Calculated properties

compound  symmetry  method  remark  result  observed
Ca2TiO9P2  Cc  r²SCAN  -  band gap pressure coefficient -15.1 meV/GPa; theoretical ∂Eg/∂(ln V) 1.54 eV; theoretical derivative of the smallest direct gap with respect to ln V 1.54 eV; modulus of hydrostatic compression 102 GPa  -
double perovskite IrMgPr2O6  -  r²SCAN  4f levels left out; 4f moments left out  band gap pressure coefficient -7.1 meV/GPa; theoretical ∂Eg/∂(ln V) 1.18 eV; theoretical derivative of the smallest direct gap with respect to ln V 1.06 eV; logarithmic derivative of the magnetic moment with respect to volume 0.09; modulus of hydrostatic compression 167 GPa  -
Rb3ZnH5  I4/mcm  r²SCAN  -  band gap pressure coefficient -51.4 meV/GPa; theoretical ∂Eg/∂(ln V) 0.80 eV; theoretical derivative of the smallest direct gap with respect to ln V 0.68 eV; modulus of hydrostatic compression 15.7 GPa  -
FeI3O9  P6_3  r²SCAN  -  band gap pressure coefficient -39.9 meV/GPa; theoretical ∂Eg/∂(ln V) 1.23 eV; theoretical derivative of the smallest direct gap with respect to ln V 1.00 eV; logarithmic derivative of the magnetic moment with respect to volume 0.01; modulus of hydrostatic compression 30.7 GPa  bulk modulus = 55 GPa (synchrotron powder X-ray diffraction)
BaSb2B2O7  R32  r²SCAN  -  band gap pressure coefficient -36.7 meV/GPa; theoretical ∂Eg/∂(ln V) 2.83 eV; theoretical derivative of the smallest direct gap with respect to ln V 3.37 eV; modulus of hydrostatic compression 77.2 GPa  -
FeKTeO6  P312  r2SCAN+U  -  band gap pressure coefficient 37.0 meV/GPa; theoretical ∂Eg/∂(ln V) -1.65 eV; theoretical derivative of the smallest direct gap with respect to ln V -1.83 eV; logarithmic derivative of the magnetic moment with respect to volume 0.31; modulus of hydrostatic compression 44.7 GPa  -
Sn2NiF6  P-3  r2SCAN+U+rVV10  -  band gap pressure coefficient -28.3 meV/GPa; theoretical ∂Eg/∂(ln V) 0.81 eV; theoretical derivative of the smallest direct gap with respect to ln V 0.81 eV; logarithmic derivative of the magnetic moment with respect to volume 0.00; modulus of hydrostatic compression 28.7 GPa  -
tetragonal TcCsO4  -  r²SCAN  -  band gap pressure coefficient -25.2 meV/GPa; theoretical ∂Eg/∂(ln V) 0.46 eV; theoretical derivative of the smallest direct gap with respect to ln V 0.34 eV; modulus of hydrostatic compression 18.2 GPa  -